| Compound | Symmetry | System | Method | Remark | Result | expt. |
|---|---|---|---|---|---|---|
| Pt₇In₃ | C2/m, no. 12 | +0.8% uniaxial strain along [010] | r²SCAN | - | lattice constant a 14.52 Å; lattice constant b 4.114 Å; lattice constant c 5.709 Å; density 17.12 g/cm³; mean distance to the nearest neighbour 2.795 Å; shortest distance from In to its first shell of neighbours 2.752 Å | - |
| YAg | Pm3̄m, no. 221 | - | revTPSS | - | lattice constant a 3.602 Å | a = 3.62 Å (CsCl type, 298 K) |
| Mg5SSe4 | I4/mmm | +1.5% biaxial strain in the (001) plane | r²SCAN | - | lattice constant a 3.894 Å; lattice constant c 26.85 Å; density 3.830 g/cm³; mean distance to the nearest neighbour 2.653 Å; shortest distance from Se to its first shell of neighbours 2.645 Å; longest distance from Se to its first shell of neighbours 2.760 Å | - |
| Sr2AgHgBi2 | P3m1 | +0.75% biaxial strain in the (0001) plane | r²SCAN | - | lattice constant a 4.954 Å; lattice constant c 18.05 Å; density 7.805 g/cm³; mean distance to the nearest neighbour 3.113 Å; shortest distance from Ag to its first shell of neighbours 2.863 Å; longest distance from Ag to its first shell of neighbours 2.866 Å | - |
| CO₂-I | - | at 4 GPa | HSE06+D3 | - | lattice constant a 5.229 Å; density 2.045 g/cm³; mean distance to the nearest neighbour 1.159 Å; shortest distance from C to its first shell of neighbours 1.159 Å; longest distance from C to its first shell of neighbours 1.159 Å; change in volume -21.29 % | CO2 (C2 type, Pa-3) at ambient pressure: a = 5.63 Å; CO2 (solid, Pa-3) at ambient pressure: density = 1.53 g/cm³ (solid) |
| cubic GaMo₄S₈ | - | - | revTPSS | - | lattice constant a 9.747 Å | a = 9.73 Å (single crystal, X-ray diffraction) |
| Pd5ZnP | P4/mmm | Cl substituting for P, 1 in 4 | r²SCAN | - | lattice constant a 3.916 Å; lattice constant c 6.813 Å; mean distance from the doped site to its 8 nearest neighbours 2.500 Å; change in volume per atom 1.393 % | - |
| SnGe2Si5 | Pmm2 | Ga substituting for Ge (site 2 of 2), 1 in 8 | r²SCAN | - | lattice constant a 3.987 Å; lattice constant b 3.962 Å; lattice constant c 11.34 Å; mean distance from the doped site to its 4 nearest neighbours 2.401 Å; change in volume per atom 0.092 % | - |
| brannerite-type MgV₂O₆ | C2/m, no. 12 | - | PBE | it relaxed far from the starting structure | lattice constant a 10.122 Å; lattice constant c 7.085 Å; cell angle β 96.49 degrees | a = 9.296, b = 3.5, c = 6.741 Å (monoclinic brannerite-type, powder XRD, on the paper's own axes) |
| B₄C | Cm, no. 8 | - | HSE06 | - | lattice constant a 8.732 Å; lattice constant b 5.579 Å; lattice constant c 5.030 Å; cell angle β 118.82 degrees | - |
| L10 CoPt | P4/mmm, no. 123 | Ir-on-Pt substitution (Ir_Pt), 12.5% Ir | PBEsol | - | lattice constant a 2.657 Å; lattice constant c 3.654 Å; mean distance from the doped site to its 12 nearest neighbours 2.616 Å; change in volume per atom -0.362 % | - |
| Ni₃ZnSi₂ | P6/mmm, no. 191 | - | r²SCAN | - | lattice constant a 4.919 Å; lattice constant c 3.682 Å | - |
| BaAgGa₃ | Fmm2, no. 42 | - | r²SCAN | - | lattice constant a 6.360 Å; lattice constant b 6.379 Å; lattice constant c 11.32 Å; density 6.574 g/cm³; mean distance to the nearest neighbour 2.834 Å; mean distance from Ba to its 16 nearest neighbours 3.541 Å | - |
| GeSiC2 | P-4m2 | at 5 GPa | r²SCAN | - | lattice constant a 3.133 Å; lattice constant c 4.423 Å; density 4.772 g/cm³; mean distance to the nearest neighbour 1.900 Å; shortest distance from Ge to its first shell of neighbours 1.954 Å; longest distance from Ge to its first shell of neighbours 1.954 Å | - |
| orthorhombic PdGe | - | - | HSE06 | - | lattice constant a 5.811 Å; lattice constant b 3.446 Å; lattice constant c 6.364 Å | a = 5.782, b = 3.481, c = 6.259 Å (diffraction, on the paper's own axes) |
| ordered MgSe₀.₂₅Te₀.₇₅ | I4̄2m, no. 121 | -0.8% biaxial strain in the (001) plane | r²SCAN | - | lattice constant a 6.288 Å; lattice constant c 12.78 Å; density 3.675 g/cm³; mean distance to the nearest neighbour 2.669 Å; shortest distance from Mg to its first shell of neighbours 2.599 Å; longest distance from Mg to its first shell of neighbours 2.799 Å | - |
| orthorhombic BeSiN₂ | - | - | revTPSS | - | lattice constant a 4.985 Å; lattice constant b 5.758 Å; lattice constant c 4.688 Å | a = 4.977, b = 5.747, c = 4.674 Å (diffraction, on the paper's own axes) |
| YFeCd₅ | P4/mmm, no. 123 | - | PBEsol | not the ground state | lattice constant a 4.628 Å; lattice constant c 7.008 Å; density 7.820 g/cm³; mean distance to the nearest neighbour 2.828 Å; shortest distance from Cd to its first shell of neighbours 2.713 Å; longest distance from Cd to its first shell of neighbours 3.272 Å | - |
| In₈GaSn₆ | R3̄, no. 148 | - | PBEsol | - | lattice constant a 8.438 Å; lattice constant c 18.98 Å; density 7.236 g/cm³; mean distance to the nearest neighbour 3.081 Å; shortest distance between two atoms 2.979 Å | - |
| cubic Laves phase YIr₂ | - | - | rev-vdW-DF2 | - | lattice constant a 7.542 Å | a = 7.524 Å (diffraction) |
| Cs₂KRbAu₂P₂ | Pm, no. 6 | at 8 GPa | HSE06 | - | lattice constant a 5.997 Å; lattice constant b 5.821 Å; lattice constant c 6.262 Å; density 6.704 g/cm³; mean distance to the nearest neighbour 2.817 Å; shortest distance from P to its first shell of neighbours 2.379 Å | - |
| GdPd | Cmcm | - | PBE | - | lattice constant a 3.811 Å; lattice constant b 10.757 Å; lattice constant c 4.557 Å | a = 3.736, b = 10.55, c = 4.548 Å (diffraction, on the paper's own axes) |
| Ba₂CaAu | P4mm, no. 99 | Zr-on-Ba substitution (Zr_Ba) (9-fold site), 1 in 16 | r²SCAN | - | lattice constant a 3.888 Å; lattice constant c 10.68 Å; mean distance from the doped site to its 9 nearest neighbours 3.319 Å; change in volume per atom -2.868 % | - |
| Tl₂TeBr₆ | P4/mnc, no. 128 | - | PBE0 | - | lattice constant a 7.541 Å; lattice constant c 11.187 Å | a = 7.468 Å (X-ray powder diffraction) |